1. spinel Fe2CdO4 (space group Fd-3m, cubic): B3LYP calculated min. direct gap 3.38 eV [experimental value: Fe2CdO4 (alloy, Fd-3m): smallest direct gap = 2.1 eV (film, 130 nm, optical absorption)]
2. VKCs2Br6 (space group Fm-3m, cubic): r2SCAN+U+rVV10 calculated min. direct gap 1.59 eV
3. SiO2 (space group Imma, orthorhombic): hybrid DFT (HSE06) calculated min. direct gap 7.27 eV, calculated electronic band gap Eg with SOC included 7.27 eV [experimental value: SiO2 (P42/mnm): optical gap = 8.75 eV (single crystal, 290 K, optical absorption threshold); SiO2 (phase not stated): band gap = 9.0 eV (indirect)]
4. KGdCO3F2 (space group Fddd, orthorhombic): hybrid DFT (HSE06) calculated min. direct gap 6.86 eV
5. CaLiSb (space group F-43m, cubic): hybrid DFT (HSE06) calculated min. direct gap 1.98 eV, calculated electronic band gap Eg with SOC included 1.05 eV
6. Cu2AgCsCl4 (space group I222, orthorhombic): hybrid DFT (HSE06) calculated min. direct gap 4.19 eV, calculated electronic band gap Eg with SOC included 3.53 eV
7. C16H12O2S9 (space group P-1, triclinic): r2SCAN+rVV10 calculated min. direct gap 1.17 eV
8. C3H16F7N (space group P6_3, hexagonal): hybrid DFT (HSE06) calculated min. direct gap 9.47 eV, calculated electronic band gap Eg with SOC included 9.47 eV
9. C12H8BrClN2O4 (space group P-1, triclinic): hybrid DFT (HSE06) calculated min. direct gap 3.35 eV, calculated electronic band gap Eg with SOC included 3.23 eV
10. CsLa2CuSe4 (space group Cmcm): hybrid DFT (HSE06) calculated min. direct gap 1.85 eV, calculated electronic band gap Eg with SOC included 1.78 eV
11. InCdNaF6 (space group P4_2nm, tetragonal): hybrid DFT (HSE06) calculated min. direct gap 6.41 eV, calculated electronic band gap Eg with SOC included 6.10 eV
12. MoBiO4 (space group P-1, triclinic): hybrid DFT (HSE06) calculated min. direct gap 1.92 eV
13. Zn4B6O12Se (space group I-43m, cubic): hybrid DFT (HSE06) calculated min. direct gap 6.20 eV, calculated electronic band gap Eg with SOC included 6.14 eV [experimental value: band gap = 4.42 eV (optical)]
14. C8H14CuO12 (space group P2_1, monoclinic): hybrid DFT (HSE06) calculated min. direct gap 4.61 eV
15. trigonal Mg3As2: hybrid DFT (HSE06) calculated min. direct gap 1.77 eV [experimental value: Mg3As2 (cubic, Ia-3): band gap = 2.6 eV]
16. WBSe3 (space group P3m1, trigonal): r2SCAN+rVV10 calculated min. direct gap 1.79 eV
17. NaCeC2O6 (space group Pmc2_1, orthorhombic): hybrid DFT (HSE06) calculated min. direct gap 4.68 eV
18. Li5BSe4 (space group Pmmn, orthorhombic): hybrid DFT (HSE06) calculated min. direct gap 3.65 eV, calculated electronic band gap Eg with SOC included 3.52 eV
19. trigonal Bi2Cs3Br9, after r2SCAN+rVV10 structural relaxation: TASK calculated min. direct gap 3.51 eV [experimental value: band gap = 2.54 eV (undoped)]
20. LiBeAl3(NO2)F13 (space group R3m): hybrid DFT (HSE06) calculated min. direct gap 5.21 eV
21. Mn3Fe4V6O24 (space group P-1): r2SCAN+U calculated min. direct gap 1.44 eV
22. SnGaCaH (space group P3m1, trigonal): hybrid DFT (HSE06) calculated min. direct gap 1.58 eV, calculated electronic band gap Eg with SOC included 0.53 eV, calculated minimum direct band gap with spin-orbit coupling 1.39 eV
23. HgMg2F6 (space group P-31m, trigonal): hybrid DFT (HSE06) calculated min. direct gap 5.76 eV, calculated electronic band gap Eg with SOC included 4.91 eV, calculated minimum direct band gap with spin-orbit coupling 5.58 eV
24. SnCdNa2Se4 (space group I-4, tetragonal): hybrid DFT (HSE06) calculated min. direct gap 2.25 eV, calculated electronic band gap Eg with SOC included 2.19 eV, calculated minimum direct band gap with spin-orbit coupling 2.19 eV
25. C16H11NO3 (space group P-1, triclinic): hybrid DFT (HSE06) calculated min. direct gap 1.43 eV, calculated electronic band gap Eg with SOC included 1.43 eV
26. RuC6O6B2F8 (space group I4/m, tetragonal): hybrid DFT (HSE06) calculated min. direct gap 7.17 eV, calculated electronic band gap Eg with SOC included 7.16 eV
27. C12H14N4O6 (space group P-1, triclinic): hybrid DFT (HSE06) calculated min. direct gap 3.76 eV, calculated electronic band gap Eg with SOC included 3.63 eV
28. Nb2SrKO6F (space group Immm, orthorhombic): DFT (r2SCAN) calculated min. direct gap 3.21 eV
29. VMgTeO6 (space group P-31c, trigonal): hybrid DFT (HSE06) calculated min. direct gap 2.90 eV, calculated electronic band gap Eg with SOC included 2.71 eV
30. PmBi2PuO8 (space group C2/m): hybrid DFT (HSE06) (remark: 4f levels left out) calculated min. direct gap 2.16 eV
31. HfMnCu2S4 (space group I-42m, tetragonal): hybrid DFT (HSE06) calculated min. direct gap 2.69 eV, calculated electronic band gap Eg with SOC included 2.61 eV
32. V2TiO7 (space group Pa-3, cubic): hybrid DFT (HSE06) calculated min. direct gap 3.52 eV, density 2.78 g/cc, decomposition energy (negative if stable) -42 meV/atom